Simulation summary

| formula | space group | case | functional | remark | volume [Å³ per atom] | experimental value |
|---|---|---|---|---|---|---|
| EuPt4Ag | F-43m, No. 216 | - | r²SCAN | not the ground state | 18.2 | - |
| In4GaAsSb4 | R3m, No. 160 | - | rMS-RPBEl | - | 33.2 | - |
| K3CeBr6 | P21/c, No. 14 | - | r2SCAN+U | - | 37.5 | - |
| Sc3CO2 | C2/c, No. 15 | - | r²SCAN | - | 11.5 | - |
| Hf3ZrO2S2 | P3m1 | - | r²SCAN | - | 14.3 | - |
| wurtzite ZnS | P63mc | -4.5% uniaxial strain along [1-100] | PET-OMAD-S+D3(BJ) (machine-learned potential) | - | 18.4 | unstrained ZnS (P63mc): volume 19.81 Å³/atom (diffraction) |
| HfAuGa | F-43m, No. 216 | (001) biaxial strain, ε = +3% | r²SCAN | - | 20.5 | - |
| Lu2NiZn | Amm2, No. 38 | - | SevenNet-l3i5 (machine-learned potential) | - | 20.7 | - |